Computed values

the niobium dioxide (100)/lead selenide (110) heterointerface was studied in r2SCAN+rVV10 with HSE06 band edges, where its valence offset (film less substrate) equals -0.61 eV.
Within r2SCAN+rVV10, the 237Np Mössbauer resonance in Rb4Np3S10 [No. 139] is found to have a mean isomer shift against NpAl2 of -24 mm/s.
Within r2SCAN+rVV10 with HSE06 band edges, Mg vacancy in AgMg2AlSe4 [I-42m] (remark: further charges may be stable) is found to have a zero phonon line (electron capture at charge -1) of 1.43 eV, a relaxation energy (electron capture at charge -1) of 0.35 eV, a mean phonon energy (electron capture at charge -1) of 32 meV, a lower bound on the Huang Rhys factor (electron capture at charge -1) of 11.3, a classical barrier to nonradiative capture (electron capture at charge -1) of 0.81 eV and an emission peak if radiative (electron capture at charge -1) of 1.07 eV.
Within r2SCAN+rVV10, C9H5N2NiS2 [No. 15] is found to have a volume of 12.6 Å³/atom.
TaPtAl [No. 216] was studied in r²SCAN, where its vibrational free energy (50 K) equals 36 meV/atom, its vibrational free energy (100 K) equals 33 meV/atom, its vibrational free energy (200 K) equals 17 meV/atom, its vibrational free energy (298 K) equals -9 meV/atom, its vibrational free energy (600 K) equals -131 meV/atom and its vibrational free energy (1000 K) equals -353 meV/atom.
scandium dioxide [No. 141] was studied in DFT-LDA, where its volume equals 13.3 Å³/atom.
Within r2SCAN with HSE06 band edges, N substituting for S in Ag2ZnSiS4 [No. 7] (site at 0.61 0.13 0.01, multiplicity 2, Wyckoff letter a) (remark: further charges may be stable) is found to have a unpaired electrons (charge +2) of 1 and a unpaired electrons (charge -1) of 0.00.
strontium ferrate(IV) [No. 20] was studied in r2SCAN+U, where its field gradient Vzz (Fe) equals -2.26 ×10²¹ V/m² and its field gradient's asymmetry (Fe) equals 0.91.
amorphous silicon barium magnesium oxynitride (Si0.59Ba0.28Mg0.13O0.746N0.563) was studied in r2SCAN+rVV10 (remark: a learned potential made the glass), where its harmonic heat capacity (100 K) equals 0.198 J/(g K), its harmonic heat capacity (150 K) equals 0.292 J/(g K), its harmonic heat capacity (200 K) equals 0.369 J/(g K), its harmonic heat capacity (250 K) equals 0.433 J/(g K), its harmonic heat capacity (300 K) equals 0.485 J/(g K) and its harmonic heat capacity (400 K) equals 0.561 J/(g K).
C substituting for O in Ba3Nb2O2(PO4)4 [No. 2] (Wyckoff site 2i, x = 0.05, y = 0.19, z = 0.22) was studied in HSE (remark: further charges may be stable), where its transition level above valence band (+4/+3) equals 1.98 eV, its transition level below conduction band (+4/+3) equals 2.91 eV, its transition level above valence band (+3/+2) equals 2.25 eV, its transition level below conduction band (+3/+2) equals 2.65 eV, its transition level above valence band (+2/+1) equals 2.76 eV and its transition level below conduction band (+2/+1) equals 2.13 eV.
Within r²SCAN, RuRh5Pt2 [No. 139] is found to have an elastic constant (C11) of 446 GPa, an elastic constant (C12) of 216 GPa, an elastic constant (C13) of 203 GPa, an elastic constant (C33) of 433 GPa, an elastic constant (C44) of 161 GPa and an elastic constant (C66) of 202 GPa.
Within r2SCAN+rVV10, Tl3SeI [No. 194] is found to have a mean Bader charge (Tl) of 0.50 e, a mean Bader charge (Se) of -0.86 e and a mean Bader charge (I) of -0.64 e.
Experiment gives Rb3CO3F (R-3c) a volume of 18.92 Å³/atom (diffraction). Within GGA-PBEsol, Rb3CO3F [No. 176] is found to have a volume of 18.4 Å³/atom.
a MnInAlSe4(001) slab [No. 82] (terminated by half a plane of Al, with 2 Se beneath, from the bulk band edges) was studied in HSE, where its surface ionization energy equals 7.48 eV.
TaRu5 [No. 189] was studied in DFT-LDA, where its bulk modulus equals 332 GPa.
Within r²SCAN, HfNi4Rh [F-43m] is found to have a unscreened plasma energy of free electrons of 3.12 eV, a lowest plasmon of 9.46 eV, a plasmonic quality −ε1/ε2 at 633 nm of 0.25, a sunlight absorbed by an opaque piece of 35 %, a daylight through a 10 nm film of 19 % and a mean interband ε2 from 800 to 2500 nm of 66.
CuAl [Cmcm] was studied in r²SCAN, where its unscreened plasma energy of free electrons equals 8.19 eV, its least unscreened plasma energy over polarisations equals 6.69 eV, its lowest plasmon equals 16.25 eV, its plasmonic quality −ε1/ε2 at 633 nm equals 0.51, its sunlight absorbed by an opaque piece equals 27 % and its daylight through a 10 nm film equals 23 %.
Cl substituting for O (next to 2 Ti) in Ba3Ti2PbO9 [P-3m1] (1 in 18) was studied in SOGGA (remark: doubtful: it includes the strain energy of another functional's geometry), where its substitution energy equals 2.41 eV.
C22H16Cd3N30S6 [P-1] was studied in r2SCAN+rVV10, where its energy of formation equals 0.16 eV/atom.
Within r²SCAN, CaLa2O [No. 166] (spin polarization neglected) is found to have a shear modulus of 13.5 GPa and a Young's modulus of 36.2 GPa.
Within r²SCAN, La3Au2Si3 [Cmcm] is found to have a mean Bader basin volume (La) of 23.0 Å³, a mean Bader basin volume (Au) of 26.8 Å³ and a mean Bader basin volume (Si) of 23.7 Å³.
ThRh2 [P63/mmc] was studied in r²SCAN, where its states at the Fermi level equals 0.23 per eV per atom.
Within r²SCAN, Y3Cu2Au [No. 123] is found to have an electrons per atom (filled shells, Y 4d) of 2.2, a band centre from the Fermi level (filled shells, Y 4d) of -2.10 eV, an electrons per atom (filled shells, Cu 3d) of 9.7, a band centre from the Fermi level (filled shells, Cu 3d) of -3.09 eV, an electrons per atom (filled shells, Au 5d) of 9.6 and a band centre from the Fermi level (filled shells, Au 5d) of -5.17 eV.
Within r²SCAN, ordered Ta0.5Nb0.5W [No. 123] is found to have an interband ε2 (3 eV) of 18 and an interband ε2 (5 eV) of 24.